DFT results

* Ag2Pd2Lu3La2 [#139], element: La: r²SCAN, harmonic, at constant volume lattice specific heat at 298 K in the harmonic approximation (r2SCAN) 221.4 J/(mol K)
* V2O5 [P21/m]: r²SCAN+rVV10, harmonic, at constant volume lattice specific heat at 298 K in the harmonic approximation (r2SCAN) 123.9 J/(mol K) [experiment: V2O5 (Pmmn): heat capacity = 31 cal/(mol K) (298 K)]
* InBaLiSb2 [#119], element: Ba: r²SCAN+rVV10, harmonic, at constant volume lattice specific heat at 298 K in the harmonic approximation (r2SCAN) 119.0 J/(mol K)
* LiKTe [#129]: r²SCAN, harmonic, at constant volume lattice specific heat at 298 K in the harmonic approximation (r2SCAN) 70.5 J/(mol K)
* Na2TiTeO6 [P21/c]: r²SCAN, harmonic, at constant volume lattice specific heat at 298 K in the harmonic approximation (r2SCAN) 192 J/(mol K)
* TaAgS3 [#63]: r²SCAN, harmonic, at constant volume lattice specific heat at 298 K in the harmonic approximation (r2SCAN) 112.0 J/(mol K)
* ThPa3Co4Sn4 [P-43m]: r²SCAN, harmonic, at constant volume lattice specific heat at 298 K in the harmonic approximation (r2SCAN) 290 J/(mol K)
* Rh4SnB2 [I4/mcm], element: Sn: r²SCAN, harmonic, at constant volume lattice specific heat at 298 K in the harmonic approximation (r2SCAN) 149.1 J/(mol K)
* La2Be2O5 [C2/c]: r²SCAN, harmonic, at constant volume lattice specific heat at 298 K in the harmonic approximation (r2SCAN) 160.2 J/(mol K)
* K2Na2BaSb2 [R-3m], element: Ba: r²SCAN+rVV10, harmonic, at constant volume lattice specific heat at 298 K in the harmonic approximation (r2SCAN) 170.1 J/(mol K)
* Ta9O25P [#82]: r²SCAN, harmonic, at constant volume lattice specific heat at 298 K in the harmonic approximation (r2SCAN) 640 J/(mol K)
* SrTl2I4 [#139]: r²SCAN+rVV10, harmonic, at constant volume lattice specific heat at 298 K in the harmonic approximation (r2SCAN) 173.6 J/(mol K)
* NbKS2 [#194]: r²SCAN, harmonic, at constant volume lattice specific heat at 298 K in the harmonic approximation (r2SCAN) 88.8 J/(mol K)
* CaSrSi [#62]: r²SCAN, harmonic, at constant volume lattice specific heat at 298 K in the harmonic approximation (r2SCAN) 71.1 J/(mol K)
* NiCoSb2 [#164], element: Sb: r²SCAN, harmonic, at constant volume lattice specific heat at 298 K in the harmonic approximation (r2SCAN) 94.4 J/(mol K)
* RuTe2 (ruthenium ditelluride) [#205], element: Te: r²SCAN+rVV10, harmonic, at constant volume lattice specific heat at 298 K in the harmonic approximation (r2SCAN) 70.5 J/(mol K) [experiment: heat capacity = 72.42 J/(mol K) (powder, 298.15 K, adiabatic calorimetry)]